1. Na3Sr3AsSb2 (space group P-62m), at 3 GPa: vdW-DF2 lowest optical phonon at the zone centre (negative if imaginary) 89.45 cm⁻¹
2. Ti3MoIr2 (space group Cmmm), +1% biaxial strain in the (001) plane: MACE-MPA-0 (machine-learned potential) lowest optical phonon at the zone centre (negative if imaginary) 82.75 cm⁻¹
3. BiMgCaI (space group #166): PET-MAD-S 1.6+D3(BJ) (machine-learned potential) lowest optical phonon at the zone centre (negative if imaginary) 33.39 cm⁻¹
4. Sn<sub>5</sub>GeSi<sub>4</sub>C<sub>2</sub> (space group #8): PET-MAD-S 1.6 (machine-learned potential) lowest optical phonon at the zone centre (negative if imaginary) 63.48 cm⁻¹
5. CaAl2Si2-type Cd<sub>2</sub>BaAs<sub>2</sub>: r2SCAN lowest optical phonon at the zone centre (negative if imaginary) 57.24 cm⁻¹, lattice thermal conductivity across the c axis at 300 K 3.802 W/(m K); vs measured: thermal conductivity 2.8 W/(m K) (polycrystal, 300 K, less the electrons' part)
6. Ga<sub>2</sub>InN<sub>2</sub>As (space group #44), biaxial ε<sub>∥</sub> = -0.75%, (001) plane: MACE-MPA-0 (machine-learned potential) (remark: doubtful: it relaxed to a cell whose proportions differ from the given one's by over 8%) lowest optical phonon at the zone centre (negative if imaginary) 61.02 cm⁻¹
7. Ga<sub>2</sub>SeTe<sub>2</sub> (space group #44), biaxial ε<sub>∥</sub> = +1%, (001) plane: r2SCAN lowest optical phonon at the zone centre (negative if imaginary) 50.80 cm⁻¹, mean electronic relative permittivity 8.169, long-wavelength refractive index (mean over directions) 2.858
8. Pb6S5 (space group C2/m), +2% biaxial strain in the (001) plane: r2SCAN lowest optical phonon at the zone centre (negative if imaginary) -61.34 cm⁻¹
9. Ga7As6Sb (space group R3m): r2SCAN lowest optical phonon at the zone centre (negative if imaginary) 33.61 cm⁻¹, mean lattice thermal conductivity at 300 K 25.52 W/(m K), lattice thermal conductivity across the c axis at 300 K 28.74 W/(m K), lattice thermal conductivity along the c axis at 300 K 19.08 W/(m K), mean lattice thermal conductivity at 300 K with a single isotope of each element 26.07 W/(m K)
10. SnCdSe<sub>2</sub> (space group #123), lattice parameters set to PbSnSe<sub>2</sub> values: HSE06 lowest optical phonon at the zone centre (negative if imaginary) -78.15 cm⁻¹
11. Ca4Ga2Al (space group R-3m): SevenNet-0 (machine-learned potential) lowest optical phonon at the zone centre (negative if imaginary) 41.75 cm⁻¹
12. PtZr<sub>2</sub>H<sub>2</sub> (space group #139): r2SCAN lowest optical phonon at the zone centre (negative if imaginary) 111.3 cm⁻¹
13. GaRu<sub>3</sub> (space group #139): r2SCAN lowest optical phonon at the zone centre (negative if imaginary) 113.3 cm⁻¹
14. Cd<sub>2</sub>RaSb<sub>2</sub> (space group #164), lattice parameters set to RaCd<sub>2</sub>As<sub>2</sub> values: PBEsol lowest optical phonon at the zone centre (negative if imaginary) 46.05 cm⁻¹
15. 3R-CuLaO<sub>2</sub>: revPBE0 lowest optical phonon at the zone centre (negative if imaginary) 112.5 cm⁻¹
16. Cu<sub>3</sub>ZrS<sub>4</sub> (space group #215): MACE-MPA-0 (machine-learned potential) lowest optical phonon at the zone centre (negative if imaginary) 66.96 cm⁻¹
17. AgCuIn2Te4 (space group I-42m): PBEsol lowest optical phonon at the zone centre (negative if imaginary) 36.70 cm⁻¹
18. AuAg4 (space group I4/m), at 2.5 GPa: PET-OMat-S (machine-learned potential) lowest optical phonon at the zone centre (negative if imaginary) 84.54 cm⁻¹
19. KLiIn2Se4 (space group I-4): r2SCAN lowest optical phonon at the zone centre (negative if imaginary) 52.51 cm⁻¹, mean electronic relative permittivity 5.114, long-wavelength refractive index (mean over directions) 2.261
20. Cu<sub>2</sub>AuAgSr<sub>2</sub>Si<sub>4</sub> (space group #21): PBEsol lowest optical phonon at the zone centre (negative if imaginary) 59.49 cm⁻¹
21. CdZnSi2As4 (space group I-4), -1% biaxial strain in the (100) plane: PET-MAD-S 1.6 (machine-learned potential) lowest optical phonon at the zone centre (negative if imaginary) 63.94 cm⁻¹
22. Zn<sub>2</sub>Mg<sub>3</sub>Se<sub>5</sub> (space group #119): r2SCAN lowest optical phonon at the zone centre (negative if imaginary) 46.45 cm⁻¹, mean electronic relative permittivity 5.004, long-wavelength refractive index (mean over directions) 2.237
23. W<sub>7</sub>Mn<sub>2</sub> (space group #164): PET-OMat-S (machine-learned potential) lowest optical phonon at the zone centre (negative if imaginary) 87.07 cm⁻¹
24. SnAu<sub>4</sub>Ag (space group #216): r2SCAN lowest optical phonon at the zone centre (negative if imaginary) -53.03 cm⁻¹
25. HfCdCu<sub>2</sub>Se<sub>2</sub>Te<sub>2</sub> (space group #42), (001) plane strained biaxially by +1%, remaining dimensions unchanged: PBEsol lowest optical phonon at the zone centre (negative if imaginary) 38.49 cm⁻¹
26. GeSn<sub>8</sub>C (space group #160): r2SCAN lowest optical phonon at the zone centre (negative if imaginary) 27.78 cm⁻¹
27. ZnPtGe<sub>4</sub>N<sub>4</sub> (space group #132): r2SCAN lowest optical phonon at the zone centre (negative if imaginary) -94.60 cm⁻¹, mean electronic relative permittivity 4.572, long-wavelength refractive index (mean over directions) 2.138
28. AlB2N3 (space group P3m1), +1% biaxial strain in the (11-20) plane: PBEsol lowest optical phonon at the zone centre (negative if imaginary) 234.4 cm⁻¹, mean lattice thermal conductivity at 300 K 103.1 W/(m K), lattice thermal conductivity across the c axis at 300 K 116.9 W/(m K), lattice thermal conductivity along the c axis at 300 K 75.47 W/(m K), mean lattice thermal conductivity at 300 K with a single isotope of each element 109.7 W/(m K)
29. Zr<sub>5</sub>S<sub>8</sub> (space group #166): MACE-MPA-0 (machine-learned potential) lowest optical phonon at the zone centre (negative if imaginary) 37.43 cm⁻¹
30. Sc<sub>3</sub>LuS<sub>4</sub>F<sub>4</sub> (space group #107), biaxial ε<sub>∥</sub> = +2.25%, (110) plane: r2SCAN lowest optical phonon at the zone centre (negative if imaginary) 63.74 cm⁻¹
31. Bi12SnO20 (space group I23), -1.2% uniaxial strain along [111]: r2SCAN lowest optical phonon at the zone centre (negative if imaginary) 46.31 cm⁻¹
32. Fe<sub>7</sub>Ti<sub>2</sub> (space group #69): r2SCAN (remark: doubtful) lowest optical phonon at the zone centre (negative if imaginary) 84.03 cm⁻¹